crystal & symmetry & system & functional & remark & computed band gap [eV] & measured \\
\hline
Cd3 In1 & #221 & - & r2SCAN meta-GGA & - & 0.00 & - \\
Cl2 Os3 Zr4 & #139 & - & GGA-PBE & - & 0.00 & - \\
S6 Sb1 Ta3 & #8 & - & HSE06 hybrid DFT & - & 0.40 & - \\
Ga7 In1 Se8 & #156 & (0001) in-plane biaxial strain of -4.5% & HSE06@PBE & - & 1.90 & - \\
W2SiC & P4/mmm & on the lattice of Ta2SiC & GGA-PBE & - & 0.00 & - \\
Cu1 I1 & #63 & - & WC & doubtful: the gap is so narrow that the bands may be crossed or inverted & 0.10 & Cu1 I1 (F-43m): band gap 2.95 eV (298 K) \\
LuRhIr2B2 & Cmmm & - & r²SCAN+rVV10 & - & 0.00 & - \\
Al8 As5 P3 & #3 & fixed Ga8P3As5 cell & GGA-PBEsol & - & 1.25 & - \\
Pt1 S1 Te1 & #156 & - & GGA-PBE & - & 0.00 & - \\
Al3 As1 Sb2 & #119 & - & DFT-LDA & - & 0.86 & - \\
F4 Li1 Rh1 & #109 & - & HSE06 hybrid DFT & - & 3.75 & - \\
Cl1 Tl1 & #63 & - & DD-r²SCANH with spin-orbit coupling & - & 3.65 & Cl1 Tl1 (CsCl structure, Pm-3m): band gap 3.25 eV (4.2 K, indirect, X6+ to R6-) \\
KCuF4 & Cmc21 & - & HSE06+D3 & - & 3.57 & - \\
ZnO & F-43m & +1.2% biaxial strain in the (001) plane & HSE06@PBE & - & 2.39 & unstrained ZnO (zinc blende, F-43m): band gap 3.27 eV \\
I2 Sn1 & #62 & - & HSE06 hybrid DFT & - & 2.68 & I2 Sn1 (C2/m): band gap 2.4 eV \\
tetragonal SiS2(110) & - & 6.0 Å slab & HSE06@PBE & - & 3.35 & - \\
Ga2 N3 Ti5 & #166 & - & r2SCAN meta-GGA & - & 0.00 & - \\
As1 Nb1 & #194 & - & WC & - & 0.00 & As1 Nb1 (I41md): band gap 0 eV (a metal, no gap) \\
Al2 As2 B1 P1 & #156 & - & SCAN & - & 0.90 & - \\
Ge1 Si3 & #42 & +1% [100] uniaxial strain & HSE06 hybrid DFT & - & 0.70 & - \\
Ga1 N2 Sc1 & #156 & fixed ScInN2 cell & GW (G0W0 from PBEsol) & - & 2.15 & - \\
Dion–Jacobson RbLaTa2O7 & - & - & HSE06 hybrid DFT & - & 3.86 & optical gap 3.88 eV (roughly, at an unstated temperature, from a Tauc plot, on a powder) \\
SnGeO4 & Pmn21 & - & SCAN & - & 1.28 & - \\
CH2Cl2·H2O & #4 & - & r²SCAN+D4 & - & 5.60 & - \\